Simulation summary

formula & space group & case & expt. & functional & remark & result \\
\hline
Mg2BaSb2 & P-3m1, No. 164 & - & - & a learned potential, Reuss's bound at 300 K, on a structure that the potential relaxed and DFT didn't & - & K_R (300 K, MLIP) 40.6 GPa \\
scheelite hafnium germanate & - & - & - & r²SCAN, of the electrons alone & - & refraction index 2.083; n_max − n_min 0.059 \\
FeTiF7 & Imma & - & - & r²SCAN+U & - & D_calc 3.01 g/cm³; decomposition energy ΔE_d (compound minus competing phases) 40 meV/atom \\
Ni3Be & Pm-3m & - & - & r2SCAN & - & modulus of elasticity in shear 87 GPa; Young's modulus (Y) 228 GPa \\
PdFeOCl3 & Pm, No. 6 & - & - & r²SCAN+U+rVV10 & - & D_calc 4.24 g/cm³; decomposition energy ΔE_d (compound minus competing phases) 127 meV/atom \\
cobalt monoboride (CoB) & P63/mmc, No. 194 & - & - & r2SCAN & - & magnetic moment 0.0 μB per atom \\
IrDySi3 & I4mm, No. 107 & - & - & PBEsol, harmonic & - & average force constant of the Ir atoms from DFT-PBEsol 312 N/m \\
γ-cuprous bromide & F-43m, No. 216 & - & volume = 23.03 Å³/atom (diffraction) & PET-OMAD-S (machine-learned potential) & - & V/N 22 A^3/atom \\
TaHfN2 & P-6m2, No. 187 & - & - & r2SCAN & - & phonon-limited basal-plane resistivity at room temperature 41.57 micro-ohm cm; ρ_ph(300 K) along c 18.09 micro-ohm cm; electron-phonon coupling parameter 0.553; electron MFP at room temperature 5.258 nm \\
CuCs2PSe4 & C2, No. 5 & - & - & r²SCAN+rVV10 & without LO-TO splitting & top zone-centre optical mode 422 cm-1 \\
SnGaSrH & P3m1, No. 156 & fixed SrGaGeH cell & - & HSE06@PBE & - & theoretical direct band gap 1.813 eV \\
ZrBaB2S6 & R-3, No. 148 & - & - & r²SCAN+rVV10 & - & D_calc 3.08 g/cm³; decomposition energy ΔE_d (compound minus competing phases) 131 meV/atom; cohesive energy of the solid 5.15 eV/atom \\
VTa2B6 & P6/mmm, No. 191 & H interstitial defect & - & r2SCAN & - & binding energy of a single interstitial H atom -2.40 eV; relaxation volume Ω_rel of an interstitial hydrogen atom 2.9 Å3; change in total magnetization of the cell upon insertion of one H atom 0.15 Bohr magnetons \\
NiB2 & P6/mmm & - & - & r2SCAN & - & μ_0M_s 0.58 T; energetic preference for ferromagnetism over the lowest-lying alternative ordering 38.8 meV per magnetic atom \\
NbAu3Te4 & P-43m, No. 215 & - & - & r²SCAN+rVV10 & - & formation energy per atom -0.2 eV/atom \\
Au4PbSiP4 & Amm2 & - & - & r2SCAN & doubtful: it includes the strain energy of another functional's geometry & Au2PbP2–Au2SiP2 mixing energy (Cmcm endmembers as reference) -14.76 meV/atom \\
V2OCl2 & Fddd, No. 70 & - & - & r²SCAN+U & - & largest altermagnetic splitting between spin-up and spin-down bands 0.45 eV; average AM spin splitting 0.096 eV; energy of the lowest non-altermagnetic order relative to the lowest altermagnetic order 29.7 meV per magnetic atom \\
Ni2VTaB6 & Amm2, No. 38 & - & - & r2SCAN & - & D_calc 7.82 g/cm³; cohesive energy of the solid 6.25 eV/atom; D(E_F) 0.26 per eV per atom \\
hafnium tritelluride (HfTe3) & P21/m, No. 11 & - & - & rev-vdW-DF2 & - & D_calc 8.08 g/cm³; decomposition energy ΔE_d (compound minus competing phases) -7 meV/atom; D(E_F) 0.34 per eV per atom \\
NiAcSi3 & I4mm, No. 107 & - & - & PBEsol & - & intrinsic (phonon-limited) resistivity along the easy transport direction at room temperature 9.58 micro-ohm cm; ratio of the resistivity along the least conductive direction to that along the most conductive 4.19; resistivity due to phonon scattering at 77 K, calculated with Ziman's formula 1.40 micro-ohm cm; relative temperature coefficient of the electron-phonon resistivity, d(ln ρ)/dT, at room temperature 0.395 % per K; Drude relaxation time at room temperature 18.0 fs; plasma frequency (PBEsol) 4.61 eV \\
NdAgSe2 & P-421m, No. 113 & - & - & r²SCAN+rVV10 & - & D_calc 6.50 g/cm³; decomposition energy ΔE_d (compound minus competing phases) 28 meV/atom \\
antifluorite Li2S & Fm-3m & - & - & PBE & - & ν_VRH 0.180; polycrystalline longitudinal sound velocity 7.182 km s⁻¹; isotropic aggregate V_S 4.486 km s⁻¹; elastic Debye temperature θ_D 590.4 K \\
Sn2FeF7 & Cmcm, No. 63 & - & - & r²SCAN+U+rVV10 & - & V/N 17 A^3/atom \\
zinc blende aluminium phosphide & F-43m, No. 216 & - & band gap = 2.45 eV (300 K) & PBE & - & theoretical E_gap 1.6 eV \\
trigonal tellurium & P3221, No. 154 & -4.5% axial strain along [1-100] at fixed cross-section & - & PBE+D3(BJ) & - & frequency of the lowest Γ-point optical mode (negative values denote imaginary frequencies) 75.72 cm-1 \\
Zr2HfSi3O12 & Fddd, No. 70 & - & - & r2SCAN & - & formation energy per atom -3.4 eV/atom \\
BiAc2SbO2 & P-4m2, No. 115 & - & - & r²SCAN+rVV10 & - & formation energy per atom -2.4 eV/atom \\
antifluorite dipotassium sulfide & - & - & density = 1.74 g/cm³, cohesive energy = 199.9 kcal/mol & PBE & - & D_calc 1.76 g/cm³; decomposition energy ΔE_d (compound minus competing phases) -184 meV/atom; cohesive energy of the solid 2.68 eV/atom \\
Th2PNF2 & P4/nmm, No. 129 & - & - & r2SCAN & - & theoretical minimum direct band gap 0.17 eV \\
B3 beryllium telluride & - & -0.5% uniaxial strain parallel to [111] & unstrained BeTe (zinc blende, F-43m): band gap = 2.8 eV (300 K, indirect, optical reflection) & GW (G₀W₀@PBEsol) & - & theoretical E_gap 2.6 eV \\
Sn2GeN4 & Fd-3m, No. 227 & (110) slab & - & r²SCAN+rVV10 & may be polar & surface energy σ 2.2 J/m^2 \\
PtRb2Br4 & P4/mmm, No. 123 & - & - & r²SCAN+rVV10 & - & D_calc 4.55 g/cm³; decomposition energy ΔE_d (compound minus competing phases) 46 meV/atom; cohesive energy of the solid 3.24 eV/atom \\